Simulation summary

- Al2Ca4MgO14Si3 (P1): DFT (r2SCAN) elastic modulus c44 68.5 GPa, elastic modulus c55 34.0 GPa, elastic modulus c66 30.1 GPa, elastic modulus c14 -0.1 GPa, elastic modulus c15 1.7 GPa, elastic modulus c16 -2.4 GPa
- benavidesite (MnPb4S14Sb6): DFT (r2SCAN) total magnetic moment per atom 0.00 μB per atom
- protactinium bromide PaBr5 (P21/c): r²SCAN+rVV10 distance to the convex hull 0.0 meV atom⁻¹, E_coh 3.94 eV atom⁻¹, calculated density 4.96 g cm⁻³, formation energy with SOC -1.575 eV atom⁻¹; vs lab value: formation enthalpy = -864.9 kJ/mol (298 K, solution calorimetry)
- amorphous Si–Mg–B–O–N (25.8 at.% Si, 9.7 at.% Mg, 6.8 at.% B, 30.6 at.% O and 27.2 at.% N): r²SCAN+rVV10 (remark: a learned potential made the glass) harmonic vibrational heat capacity per unit mass at 100 K 0.228 J g⁻¹ K⁻¹, harmonic vibrational heat capacity per unit mass at 150 K 0.393 J g⁻¹ K⁻¹, harmonic vibrational heat capacity per unit mass at 200 K 0.539 J g⁻¹ K⁻¹, harmonic vibrational heat capacity per unit mass at 250 K 0.662 J g⁻¹ K⁻¹, harmonic vibrational heat capacity per unit mass at 300 K 0.765 J g⁻¹ K⁻¹, harmonic vibrational heat capacity per unit mass at 400 K 0.920 J g⁻¹ K⁻¹
- strontium lanthanum iodide SrLaI4 (C2/c), electron transport: r²SCAN + SOC (remark: The undoped crystal's own electrons and holes change the coefficient by 10 μV/K or more up to 10²⁰ per cm³ at 300 K, up to 10²⁰ at 600 K and up to 10²¹ at 900 K, and the second set's often at heavier doping and lower temperature too. Those values, of which some even have their sign reversed, hang on the overlap, and on giving electrons and holes the same relaxation time. r2SCAN can close a real gap) thermopower at 300 K for a doping level of 1e+20 cm⁻³ -26 μV K⁻¹, thermopower at 300 K for a doping level of 1e+21 cm⁻³ 32 μV K⁻¹
- neodymium nickel aluminum sulfide Nd3NiAlS7 (P63), for T = 600 K: DFT (r2SCAN) cubic anharmonic force as a percentage of the harmonic force at classical thermal displacements 25, percentage contribution of four-phonon processes to the scattering of heat-carrying phonons 8, 100 × κC/(κP + κC) 26
- Cs2GeOSSe (C2/m): r²SCAN+rVV10 shifted to the HSE06 gap n (E ∥ b, λ = 589 nm) 1.82, 589 nm refractive index for polarization 63° off the c-axis 1.93, refractive index at 589 nm in a direction 23° from the a axis 2.09
- magnesium cobalt antimonide Mg4Co7Sb6 (Im-3m): DFT (r2SCAN) DOS at EF 0.24 per eV per atom
- barium platinum chloride BaPtCl6 (C2/c), potassium on the barium site: DD-RSH-CAM (remark: further charges may be stable) (0/-) thermodynamic transition level above the valence band edge 1.43 eV, (0/-) thermodynamic transition level below the conduction band edge 3.21 eV
- ditungsten boride (101) [I4/mcm] contact on sodium iodide (100) [Fm-3m], lattice match 2: r²SCAN+rVV10 with HSE06 band edges (remark: this method failed a lab check: a barrier's change between two metals on one substrate) Schottky barrier height for electrons 1.25 eV, Schottky barrier height for holes 3.21 eV
- Br2ClIK4 (I-4), +0.75% equibiaxial strain in (001): DFT-PBEsol a-axis lattice constant 7.504 angstrom, c-axis lattice parameter 14.00 angstrom, calculated density 2.016 g cm⁻³, mean nearest-neighbour distance 3.104 angstrom, shortest center-to-vertex distance in the Br coordination polyhedron 3.151 angstrom, maximum first-shell Br–neighbour separation r_max 3.182 angstrom
- rutile-type IrO2: DFT-PBE spin contribution to the Ir magnetic moment 0.00 μB
- V-Cr-Ru compound V3CrRu4 (Im-3m): PBEsol+DMFT largest local d moment surviving at long times in the paramagnet 2.510 μB, maximum instantaneous local moment of a d shell 3.043 μB
- Fe2Pt9Au (P4/mmm): r²SCAN + SOC anisotropy constant K -0.62 MJ/m³, magnetocrystalline anisotropy energy -0.35 meV per magnetic atom, net spin magnetization 0.65 T
- copper tantalum selenide CuTaSe2 (P63mc): DFT (r2SCAN) shear modulus of elasticity 51 GPa, Young's modulus (Y) 132 GPa
- F4LaLu3S4 (Imm2): DFT (LDA) (remark: doubtful: it includes the strain energy of another functional's geometry) mixing energy relative to LaSF and LuSF in the P63/mmc structure 20.20 meV atom⁻¹
- BiGe2Pd9 (P4/mmm): DFT (r2SCAN) EFG Vzz (Ge) -1.08 ×10²¹ V/m², EFG asymmetry parameter η at the Ge site 0.00, Ge quadrupolar coupling magnitude 5.11 MHz, highest ν_NQR(Ge) 0.852 MHz, EFG Vzz (Bi) 12.8 ×10²¹ V/m², EFG asymmetry parameter η at the Bi site 0.00
- magnesium tin sulfide Mg3SnS4 (P4/mmm), +3.6% shear, axes [100] and [001]: hybrid DFT (HSE06) lowest Γ-point phonon frequency excluding acoustic modes (imaginary reported as negative) 63.90 cm⁻¹
- Ac6CmO12 (R-3): hybrid DFT (HSE06) calculated band gap 1.60 eV
- Mn-Ni-Ru-Zn compound MnNiRuZn (P4mm): DFT (r2SCAN) EFG Vzz (Zn) -0.38 ×10²¹ V/m², EFG asymmetry parameter η at the Zn site 0.00, Zn quadrupolar coupling magnitude 1.13 MHz, highest ν_NQR(Zn) 0.339 MHz
- KO8S2Sm (P-1): DFT (r2SCAN) formation energy from the elements -2.27 eV atom⁻¹
- strontium tin vanadium oxide Sr2SnVO6 (P21/c), (010) slab, outermost layer O, subsurface O and Sr2SnVO2, from the bulk band edges: r²SCAN+U surface ionization potential (IP) 5.37 eV
- iron aluminum chloride FeAl2Cl8 (C2/m): hybrid DFT (HSE06) calculated band gap 4.06 eV
- CaMg2Bi2 (P-3m1), (0001) surface, ending in Mg over Bi: r²SCAN+rVV10 surface energy per unit area 0.65 J m-2